Calculated properties

formula; space group; system; functional; remark; theoretical band gap [eV]; experimental value
orthorhombic AlCrO₄Zn; Imma; -; DFT-HSE06; -; 5.05; -
SiBAsO6; C2; -; DFT-HSE06; -; 6.48; -
triclinic Cr₃O₂₄P₆Ti₄; P1̄; -; DFT-HSE06; -; 2.72; -
B2 cesium iodide; -; on the r2SCAN+rVV10 structure; G0W0 from r2SCAN; -; 6.36; band gap 6.2 eV
trigonal tin ditelluride; P3̄m1; (0001)-oriented surface, 5.7 Å film; HISS; doubtful; 0.54; -
tetragonal ordered Cs₀.₈Rb₀.₂Cl; I4/mmm; -; DFT-HSE06; -; 6.21; -
tetragonal Hf₅Zn; P4/mmm; -; DFT-r2SCAN; -; 0.00; -
Sr2PuHfO6; C2/m; -; DFT-HSE06; -; 3.49; -
tetragonal Ca₂GaNaO₄; I4̄2m; -; DFT-HSE06; -; 4.63; -
tetragonal silver gallium oxide; I4̄2d; -; r2SCANh; -; 1.33; AgGaO2 (β, cristobalite type): band gap 2.18 eV
monoclinic Te₄Ti₃; C2/m; -; r2SCAN+rVV10; -; 0.00; -
orthorhombic Ca₃Cl₂GeO₄; Pnma; -; DFT-HSE06; -; 5.92; -
hexagonal C₂PSnTa₄; P6̄m2; -; DFT-r2SCAN; -; 0.00; -
cubic RhSbSe; P2₁3; -; r2SCAN+rVV10; -; 0.89; -
rhombohedral bismuth scandate; R3m; -; DFT-r2SCAN; -; 3.41; -
tetragonal I₄O₁₂Pu; P4₂/n; -; DFT-HSE06; -; 3.26; -
Ga2S2ClI; Pmm2; -; vdW-DF-C09; -; 0.49; -
tetragonal Ca₄CuMg₃; P4/mmm; -; DFT-r2SCAN; -; 0.00; -
tetragonal K₂MgS₄Sn; I4̄; -; DFT-HSE06; -; 3.58; -
cadmium iodide; -; 2D sheet; DFT (LDA); -; 2.34; -
tetragonal BiO₄Yb; I4₁/amd; -; DFT-PBEsol; 4f levels left out; 0.65; -
C15H19NO4; P-1; -; DFT-HSE06; -; 4.34; -
HfAs2S2; P-3m1; -; DFT-HSE06; -; 0.31; -
cubic lanthanum hexaboride; Pm3̄m; -; r2SCAN0; -; 0.00; -
orthorhombic Ba₂Bi₂O₇; Imma; -; r2SCAN+rVV10; -; 0.62; -
CaMgAu2; P4/mmm; -; HSE03; -; 0.00; -
triclinic Co₂Ni₃O₂₄P₆Sb; P1; -; r2SCAN+U; -; 0.00; -
monoclinic AgGa₅Te₈; C2; -; DFT-HSE06; -; 0.73; -
orthorhombic GaO₈Pb₄Ta; Cmmm; at 4 GPa; DFT-r2SCAN; -; 2.09; -
tetragonal Al₂Be₃Co₂Rh₄; I4mm; -; DFT-r2SCAN; -; 0.00; -
monoclinic Cu₂O₄SiZn; Pc; -; r2SCANh; -; 1.27; -
orthorhombic C₅H₅Br₂N; Pca2₁; -; HSE06+D3(BJ); -; 3.61; -